| formula | space group | functional | result | lab value |
|---|---|---|---|---|
| LiSr4B3N6 | Im-3m | HSE06 | calculated smallest valence-to-conduction band separation at the same k-point 4.16 eV | - |
| Tl2InGaTe4 | I-42m | HSE06 | calculated smallest valence-to-conduction band separation at the same k-point 1.02 eV | Tl2InGaTe4 (alloy, I4/mcm): band gap = 0.85 eV (thermal gap from resistivity and Hall carrier density) |
| manganese tungstate | F-43m | HSE06 | calculated smallest valence-to-conduction band separation at the same k-point 5.22 eV; ρ_calc 3.03 g/cc | MnWO4 (huebnerite, P2/c): density = 7.2 g/cm³ (mineral, from specific gravity) |
| Gd3NF6 | Imm2 | r²SCAN | calculated smallest valence-to-conduction band separation at the same k-point 3.22 eV | - |
| K2NaInP2 | Ibam | PBE | calculated smallest valence-to-conduction band separation at the same k-point 1.03 eV | - |
| Li5OCl3 | P63/mcm | HSE06 | calculated smallest valence-to-conduction band separation at the same k-point 5.46 eV | - |
| Cd3C2O5(CO3)2 | C2 | HSE06 | calculated smallest valence-to-conduction band separation at the same k-point 4.93 eV | - |
| SrOBr2 | R3m | r²SCAN | calculated smallest valence-to-conduction band separation at the same k-point 2.82 eV | - |
| CuZn2GaS4 | Pmn21 | r²SCAN | calculated smallest valence-to-conduction band separation at the same k-point 1.85 eV | - |
| Cu3PSe4 | Pmn21 | HSE06 | calculated smallest valence-to-conduction band separation at the same k-point 1.10 eV | band gap = 1.35 eV (optical band gap) |
| La3CuGeS7 | P63 | HSE06 | calculated smallest valence-to-conduction band separation at the same k-point 2.92 eV | band gap = 2.57 eV (hexagonal, approximate value) |
| Cs4BiSbCl12 | R-3m | HSE06 | calculated smallest valence-to-conduction band separation at the same k-point 1.14 eV | - |
| RbBaZrNbO6 | F-43m | r²SCAN | calculated smallest valence-to-conduction band separation at the same k-point 2.75 eV | - |
| GaSiSe | R-3m | HSE06 | calculated smallest valence-to-conduction band separation at the same k-point 1.56 eV | - |
| beryllium bromide | Ibam | HSE06 | calculated smallest valence-to-conduction band separation at the same k-point 6.65 eV | - |
| BaPbTi2O6 | I4mm | HSE06 | calculated smallest valence-to-conduction band separation at the same k-point 3.65 eV | - |
| Cs3Ni2I7 | Cm | r2SCAN+rVV10 | calculated smallest valence-to-conduction band separation at the same k-point 0.85 eV | - |
| La(OH)3·H2O | Pmn21 | r2SCAN+D4 | calculated smallest valence-to-conduction band separation at the same k-point 5.16 eV | - |
| Li2CeI6 | P-31m | HSE06 | calculated smallest valence-to-conduction band separation at the same k-point 1.89 eV | - |
| AlF3·H2O | Cm | HSE06 | calculated smallest valence-to-conduction band separation at the same k-point 8.92 eV | - |
| KCrNbF6 | I-4m2 | r2SCAN+U | calculated smallest valence-to-conduction band separation at the same k-point 0.44 eV | - |
| zinc pyroarsenate | C2/m | HSE06 | calculated smallest valence-to-conduction band separation at the same k-point 4.66 eV; ρ_calc 4.94 g/cc; energy relative to the most stable decomposition products 17 meV/atom | - |
| AgAsP2S6 | Pc | HSE06 | calculated smallest valence-to-conduction band separation at the same k-point 2.69 eV | - |
| CdGe2O5 | P-1 | HSE06 | calculated smallest valence-to-conduction band separation at the same k-point 3.76 eV; ρ_calc 6.19 g/cc; energy relative to the most stable decomposition products 12 meV/atom | - |
| YTiNbO6 | P212121 | HSE06 | calculated smallest valence-to-conduction band separation at the same k-point 4.78 eV | - |
| rubidium silanide | R3m | HSE06 | calculated smallest valence-to-conduction band separation at the same k-point 3.68 eV | - |
| CaBi2O6 | P-31m | HSE06 | calculated smallest valence-to-conduction band separation at the same k-point 2.84 eV | - |
| CoFe2Se4 | I-42m | r2SCAN+rVV10 | calculated smallest valence-to-conduction band separation at the same k-point 0.63 eV | - |
| CoAuSe2Br4 | P21 | HSE06 | calculated smallest valence-to-conduction band separation at the same k-point 1.14 eV | - |
| Cs2CuInCl6 | P-3m1 | HSE06 | calculated smallest valence-to-conduction band separation at the same k-point 2.97 eV | - |
| potassium arsenide | P63/mmc | HSE06 | calculated smallest valence-to-conduction band separation at the same k-point 0.78 eV | - |
| LiAsSeS | Cc | HSE06 | calculated smallest valence-to-conduction band separation at the same k-point 1.16 eV | - |